According to r²SCAN+rVV10, rhombohedral Zr4P3Te2 (#166) has a volume per atom of 22.2 Å^3/atom.
According to HSE06, AgSbTe2 (R-3m) has a volume per atom of 28.3 Å^3/atom. Experiment gives AgSbTe2 (P4/mmm) a volume of 27.91 Å³/atom (293 K, diffraction).